[MACE-MPA-0 (machine-learned potential)] SbN3 (space group R3): E_form = 1.0 eV per atom
[LAK] cadmium ferrite (Fe2CdO4): E_form = -1.7 eV per atom [experimental value: formation enthalpy = -1069.8 kJ/mol]
[r2SCAN] barium scandium uranium oxide (Ba3Sc2UO9) (space group P-3m1, #164): E_form = -3.5 eV per atom
[LAK] ZnTi4C2Sb (space group P-6m2, #187) (remark: doubtful: it includes the strain energy of another functional's geometry): E_form = -0.6 eV per atom
[r2SCAN] scandium molybdenum oxide (Sc2Mo6O21) (space group R-3, #148): E_form = -2.4 eV per atom
[LDA] Ba3SeO6 (space group R-3, #148): E_form = -2.5 eV per atom
[r2SCAN] HfNi4Ir (space group F-43m): E_form = -0.4 eV per atom
[r2SCAN] Y3Au2Zn2Si4 (space group Immm): E_form = -0.7 eV per atom
[r2SCAN+rVV10] strontium gallium aluminum telluride (SrGaAlTe4) (space group P4/nbm, #125): E_form = -0.9 eV per atom
[r2SCAN] cesium gold silicide (CsAu3Si) (space group C2/m, #12): E_form = -0.3 eV per atom
[PET-OMat-S (machine-learned potential)] intermetallic Al8CoPtNi2 (space group C2/m, #12): E_form = -0.4 eV per atom
[r2SCANh] Heusler InZrPd2: E_form = -0.8 eV per atom
[r2SCAN+rVV10] strontium calcium bismuth phosphide (SrCa2BiP) (space group P4/mmm, #123): E_form = -1.1 eV per atom
[HSE06] GeSi2O6 (space group C2/c): E_form = -2.5 eV per atom
[r2SCAN+rVV10] Hg2SiSe4 (space group I-42m, #121): E_form = -0.4 eV per atom
[r2SCAN] intermetallic Ni4CuZn3 (space group R-3m, #166): E_form = -0.2 eV per atom
[HSE06] titanium iridium platinum germanide (Ti4IrPt3Ge4) (space group P-43m, #215) (remark: doubtful: it includes the strain energy of another functional's geometry): E_form = -1.0 eV per atom
[r2SCAN] palladium aluminum antimonide (Pd12AlSb3) (space group P4/mmm, #123): E_form = -0.4 eV per atom
[r2SCAN] OsAsP (space group P2/m, #10): E_form = -0.4 eV per atom
[r2SCAN] Ba4Si5Ge3 (space group R3, #146): E_form = -0.5 eV per atom
[r2SCAN] Sr2Ag (space group I4/mcm): E_form = -0.2 eV per atom
[r2SCAN] Au2BaGeS4 (space group C222_1, #20): E_form = -0.9 eV per atom
[r2SCAN] intermetallic Ho5In3 (space group P6_3/mcm, #193): E_form = -0.5 eV per atom
[r2SCAN] CdAg2GeS4 (space group I-42m, #121): E_form = -0.4 eV per atom
[r2SCAN] CeThON2 (space group P3m1): E_form = -2.4 eV per atom
[r2SCAN] potassium barium bismuth oxide (KBaBi2O6) (space group I-42m, #121): E_form = -1.7 eV per atom
[r2SCAN+U] TiSi2O5 (space group P1, #1): E_form = -3.0 eV per atom
[r2SCAN] intermetallic ScMnPd6 (space group P4/mmm, #123): E_form = -0.6 eV per atom
[r2SCAN+rVV10] tin telluride (Sn5Te4) (space group C2, #5): E_form = -0.2 eV per atom
[r2SCAN] TlKSeO3 (space group P-3m1, #164): E_form = -1.3 eV per atom
[r2SCAN] intermetallic Ru2FeSn (space group Fm-3m, #225): E_form = -0.1 eV per atom
[RPA@r2SCAN] gallium nitride (GaN) (space group P6_3/mmc, #194): E_form = 0.0 eV per atom [experimental value: GaN (P63mc): formation enthalpy = -130 kJ/mol (a quantity whose measured values have been debated)]